r²SCAN run on TiRhPt₆ (No. 123) finished: maximum ρλ over the transport axes = 13.8 ×10⁻¹⁶ Ω m²
LDA run on CsRbTeF6 (P3), +1% biaxial strain in the (0001) plane finished: strain-induced change in total energy = 0.439 meV per atom, half-trace of the in-plane stress tensor (compression negative) = 0.372 GPa
HSE run on (011) CuInSeS surface (No. 24), terminated by Se over In, from the bulk band edges finished: conduction band minimum below the vacuum level = 4.66 eV
r²SCAN+U run on Na₂VCl₆ (No. 14) finished: effective mass of electrons at an angle of 5° to the crystallographic a axis = 7.0 mₑ, electron effective mass along b = 8.3 mₑ, conduction-band effective mass at 5° from the normal to the (001) plane = 9.3 mₑ
r²SCAN with HSE06 band edges run on MgSiAsP (No. 9), magnesium-site gadolinium, growth conditions giving the lowest defect formation energy finished: formation energy in the 0 charge state with the Fermi level at the valence band maximum = 2.48 eV
r²SCAN+rVV10 with HSE06 band edges run on MgCdSe2 (R3m), Li on Mg's site, in the growth that favours it most (remark: further charges may be stable) finished: formation energy in the +1 charge state with the Fermi level at the valence band maximum = 1.26 eV, formation energy in the 0 charge state with the Fermi level at the valence band maximum = 0.98 eV, formation energy in the -1 charge state with the Fermi level at the valence band maximum = 1.45 eV
r²SCAN run on MgZr₆Zn₂ (No. 12) finished: ε1 at 633 nm = -0.43, imaginary part of the dielectric function at 633 nm = 23
r²SCAN+rVV10 run on Ba₂PdAu₃Sb₄ (No. 115) finished: unscreened intraband plasma energy = 3.87 eV, smallest principal value of unscreened ħω_p = 2.54 eV, lowest plasmon energy ħω_pl = 11.52 eV, solar absorptance of an opaque sample = 45 %, T_vis of a 10 nm film = 32 %, spectral width of the indefinite-permittivity range = 0.00 eV
r²SCAN with HSE06 band edges run on Lu₂WO₆ (No. 19), oxygen-site fluorine, site 4a: 0.09 0.84 0.03 (remark: further charges may be stable) finished: ZPL position for hole capture by a center of charge 0 = 4.03 eV, E_rel (h⁺ capture at q = 0) = 0.97 eV, avg. phonon energy (h⁺ capture at q = 0) = 79 meV, lower-bound Huang-Rhys factor for capture of a hole by the defect with charge 0 = 12.3, classical barrier for nonradiative hole capture in charge state 0 = 2.41 eV, free-to-bound emission peak (radiative hole capture, initial q = 0) = 3.06 eV
PBEsol+DMFT run on YNi₄Ga₆ (No. 187), neutral nickel on the gallium site (12-fold site), supercell size: 33 atoms finished: largest screened d-shell local moment in the paramagnetic phase = 0.112 μ_B, maximum short-time (τ = 0) d-shell moment = 1.020 μ_B
r²SCAN with HSE06's shift run on Ge–Si–Se glass (40 at.% Ge, 27 at.% Si and 33 at.% Se) (remark: a learned potential made the glass; this method failed a lab check: Tauc gap, between like materials) finished: calculated optical band gap (Tauc) = 0.981 eV
r²SCAN run on KAcHfO₄ (No. 107) finished: E_above_hull = 6 meV per atom, cohesive energy per atom = 6.47 eV per atom, ρ = 7.73 g/cm^3, formation energy per atom including spin-orbit coupling = -3.312 eV per atom
r²SCAN run on L10 PtHg finished: V/N = 17.6 Å³ per atom; vs experiment: volume = 16.88 Å³/atom (diffraction)
GGA-PBEsol run on ScWC (No. 74) finished: bulk elastic modulus = 162 GPa
r²SCAN + spin-orbit coupling run on monocalcium aluminate-II, positive charge carriers (holes) (remark: The holes are so heavy that they may hop rather than move in bands, which the calculation assumes) finished: S (600 K, doping 1e+18 cm⁻³) = 838 μV/K, S (600 K, doping 1e+19 cm⁻³) = 640 μV/K, S (600 K, doping 1e+20 cm⁻³) = 442 μV/K, S (600 K, doping 1e+21 cm⁻³) = 245 μV/K
HSE run on Na2SrSnTe4 (I-42m) finished: wavenumber of the lowest-lying optical phonon at the Brillouin zone centre (negative if imaginary) = 50.34 cm^-1